Computed values

HSE06 predicts that Au4 Ge1 Sn3 Sr2 in P-4m2 has a calculated band gap of 0.00 eV.
HSE06 predicts that Na2Ag2NpTe4 in C2/m has a calculated band gap of 0.58 eV.
PBEsol predicts that Co5Pd2Ni5 in C2/m (-2% biaxial strain in the (010) plane) has a calculated band gap of 0.00 eV.
r2SCAN+rVV10 gives Al(SO4)(OH)·3H2O in P-1 a calculated band gap of 6.31 eV.
WC gives Mn1 Nb1 Ta1 in P3m1 a calculated band gap of 0.00 eV.
r²SCAN predicts that As3 In1 La2 Ni4 in P-4m2 has a calculated band gap of 0.00 eV.
HSE06 gives V3O5F in C2/m a calculated band gap of 0.51 eV.
HSE06 predicts that C$_{7}$H$_{7}$N$_{3}$O$_{6}$ in P-1 has a calculated band gap of 3.40 eV.
DD-r2SCANH gives Al3 As1 P2 in Imm2 (-1.6% isotropic strain within the (001) plane) a calculated band gap of 2.21 eV.
HSE06 gives Hg1 Se1 Sn1 in P3m1 a calculated band gap of 0.00 eV.
HSE06 predicts that F5 Mg1 Mo1 in C2/c has a calculated band gap of 3.97 eV.
HSE06+D3 gives lawsonite (CaAl$_{2}$Si$_{2}$O$_{7}$(OH)$_{2}$·H$_{2}$O) in Cmcm a calculated band gap of 7.36 eV.
HSE06 predicts that Ba2 Np1 S6 Y1 in P2$_{1}$/c has a calculated band gap of 1.74 eV.
PBEsol predicts that Ge1 Li2 Se4 Zn1 in I-4 has a calculated band gap of 1.82 eV. Measurements on Ge1 Li2 Se4 Zn1 (monoclinic, Pc) find a band gap of 1.86 eV.
HSE06 gives RbTlCl3 in R-3 a calculated band gap of 2.23 eV.
HSE12+SOC predicts that Ba1 Bi2 O1 Sr3 in Immm has a calculated band gap of 1.04 eV.
GW (G0W0 from r2SCAN) gives praseodymium orthovanadate in I4$_{1}$/amd (remark: 4f levels left out) a calculated band gap of 5.27 eV. When PrVO4 (I41/amd) is measured, the band gap is 3.06 eV (optical absorption).
HSE06 gives Br6 Cl2 Fe2 Tl1 in P-3 a calculated band gap of 0.79 eV.
r²SCAN predicts that wurtz-stannite Ag$_{2}$CdGeS$_{4}$ has a calculated band gap of 1.06 eV. In the lab, Ag2CdGeS4 (orthorhombic) shows a band gap of 2.32 eV.
HSE06 predicts that Rb3PdO2 in P41212 has a calculated band gap of 1.68 eV.
r²SCAN gives Co1 Se3 U1 in Pnma a calculated band gap of 0.00 eV.
HSE06 gives O48 Sc7 Tc1 W12 in P1 a calculated band gap of 1.74 eV.
TPSS predicts that silver thioarsenate in Pmn2$_{1}$ has a calculated band gap of 0.67 eV.
r²SCAN gives Ca2 O8 Sn1 Ti2 in C2/m (uniaxially strained by +3% along [001]) a calculated band gap of 3.40 eV.